Formula  Space group  System  Functional  Remark  Result
TlNiMnSe3  P21/m, no. 11  -  DFT (r2SCAN)  -  field gradient Vzz (Tl) -6.28 ×10²¹ V/m²; field gradient's asymmetry (Tl) 0.99; field gradient Vzz (Ni) 1.10 ×10²¹ V/m²; field gradient's asymmetry (Ni) 0.55; quadrupole coupling size (Ni) 4.32 MHz; highest NQR line (Ni) 2.27 MHz
Ni3AlB  P63/mmc, no. 194  -  DFT (r2SCAN)  -  interband ε2 (3 eV) 9.9; interband ε2 (5 eV) 7.2
Pb2OF2  P42/nmc, no. 137  -  r2SCAN with spin–orbit coupling  -  valence spin splitting 0.00 meV; valence spin splitting coefficient α 0.00 eV Å; conduction spin splitting 0.00 meV; conduction spin splitting coefficient α 0.00 eV Å
P4/mbm Nb3B2 (110)/Pm-3m NbRh3 (110) stack  -  -  r2SCAN+rVV10  -  work of separation 5.11 J/m²; shortest distance across 2.15 Å
WAlB4  Immm  -  DFT (r2SCAN)  -  shear modulus 162 GPa; Young's modulus 404 GPa; Poisson ratio 0.25; density 8.22 g/cm³; hydrostatic bulk modulus 262 GPa; universal anisotropy index 0.47
BaAuIn4  Cmcm, no. 63  -  DFT (r2SCAN)  -  nearest neighbours (Au–In) 2.77 Å; nearest neighbours (In–In) 3.02 Å; nearest neighbours (Ba–In) 3.37 Å
PbC2O4·2H2O  Pnma, no. 62  -  r2SCAN+rVV10  -  hole mass (along b) 1.1 m_e; hole mass (along c) 3.1 m_e; hole mass (along a) 8.5 m_e
Zn3Al24O40  Cm, no. 8  -  DFT (r2SCAN)  -  electrons per atom (filled shells, Zn 3d) 9.9; band centre from the Fermi level (filled shells, Zn 3d) -4.16 eV; electrons per atom (filled shells, Al 3p) 0.7; band centre from the Fermi level (filled shells, Al 3p) -4.17 eV; electrons per atom (filled shells, O 2p) 5.2; band centre from the Fermi level (filled shells, O 2p) -3.07 eV
Sb8Se9S3  P-1, no. 2  -  r2SCAN+rVV10  -  mean Bader charge (Sb) 1.08 e; mean Bader charge (Se) -0.67 e; mean Bader charge (S) -0.86 e
SrLaZnTaO6  P21  -  a hybrid's calculation of manganese's light (HSE06 ΔSCF on r2SCAN+U's structure, scaled to measurement)  -  energy of Mn²⁺'s emission 1.6 eV
elemental sulfur  C2/c, no. 15  under +1.5% shear between [010] and [001]  r2SCAN+D3(BJ)  -  hole mass (harmonic mean over directions) 0.464 m_e; energy relative to the unstrained cell 0.206 meV/atom; shear stress 0.176 GPa
MgPd5Ag2  I4/mmm, no. 139  -  PBEsol+DMFT  -  largest lasting moment of a d shell in the paramagnet 0.041 μB; largest instantaneous moment of a d shell 0.552 μB; mass enhancement of the quasiparticles 1.046
P-6m2 WN (0001)/R-3c Ga2O3 (0001) stack  -  -  r2SCAN+rVV10  this method failed a lab check: work of separation  work of separation 2.77 J/m²
Si24.2Ca14.2Al3.3O39.6N18.6 glass  -  -  DFT (r2SCAN)  a learned potential made the glass  static dielectric constant 9.379
Rh4NiPdZn6  I4/mmm, no. 139  -  vdW-DF-C09  doubtful: it includes the strain energy of another functional's geometry  formation energy -0.5 eV/atom
R-3m Sb (0001)/C2/c GdNbO4 (010) stack  -  -  r2SCAN+rVV10  -  shortest distance across 3.11 Å; interface dipole -0.04 eV
SrPa2N4  Cmcm, no. 63  -  DFT (r2SCAN)  -  energy above hull 67 meV/atom; cohesive energy 6.52 eV/atom; density 8.85 g/cm³; formation energy with spin-orbit coupling -1.728 eV/atom
amorphous Sn37Ga35In28 oxide  -  -  r2SCAN+rVV10  a learned potential made the glass  density 6.28 g/cm³
barium iridium trioxide  P63mc, no. 186  -  DFT (PBEsol)  -  density of states within about 0.2 eV of the Fermi level 0.516 states/eV per atom
FeRh2Ir  I4/mmm, no. 139  -  DFT (r2SCAN)  -  log moment slope with log volume 0.69; hydrostatic bulk modulus 266 GPa
V2MoF8  C2/m  -  r2SCAN+U  -  plasma frequency 0.40 eV; rms Fermi velocity 0.34 ×10⁵ m/s; resistivity times mean free path 107 ×10⁻¹⁶ Ω m²; lowest plasma frequency 0.01 eV; highest plasma frequency 0.54 eV; resistivity times mean free path along best axis 63.8 ×10⁻¹⁶ Ω m²
AgPtIrO6  P-31c, no. 163  calculated at 300 K  DFT (r2SCAN)  -  median speed (heat carriers along the worst direction) 1.3 km/s; median lifetime (heat carriers along the worst direction) 20 ps
LaRuGeSi2  I4mm, no. 107  Mössbauer signal from 99Ru nuclei  DFT (r2SCAN)  -  isomer shift against Ru metal (Ru) -0.19 mm/s; quadrupole coupling (Ru) -0.13 mm/s; field gradient Vzz (Ru) -1.73 ×10²¹ V/m²; field gradient's asymmetry (Ru) 0.00
TaW3C2N2  Cm, no. 8  -  DFT (r2SCAN)  -  computed band gap 0.0 eV
CaAuSb  P63mc, no. 186  -  DFT (r2SCAN)  -  lowest optical phonon at the zone centre (negative if imaginary) 46.36 cm⁻¹
RbBiVI6  P312, no. 149  -  r2SCAN+U+rVV10 shifted to the HSE06 gap  -  refractive index at 589 nm (across c) 2.34; refractive index at 589 nm (along c) 2.22
AgCd2WO6  C2/m, no. 12  -  DFT (r2SCAN)  -  electron mass (along b) 2.7 m_e; electron mass (at 3° from c) 3.1 m_e; electron mass (at 3° from the normal to the bc plane) 14 m_e
Y3Au3Al8  C2/m, no. 12  -  DFT (r2SCAN)  -  elastic constant (C44) 52.0 GPa; elastic constant (C55) 35.3 GPa; elastic constant (C66) 63.5 GPa; elastic constant (C15) 2.2 GPa; elastic constant (C25) -11.1 GPa; elastic constant (C35) 11.3 GPa
GaRuO4 (001)  P21/c, no. 14  top layer 2 O, then GaRu, from the bulk band edges  DFT (r2SCAN)  -  surface electron affinity 6.1 eV
CsAgCuF6  C2/c, no. 15  -  r2SCAN+rVV10  -  volume 16 Å³/atom
GeVSe3  P-1  -  r2SCAN+rVV10  -  computed band gap 0.6 eV
P63/mmc Hf (0001)/I-42m Cu2CdSiTe4 (103) stack  -  -  r2SCAN+rVV10  -  shortest distance across 2.62 Å; interface dipole 0.110 eV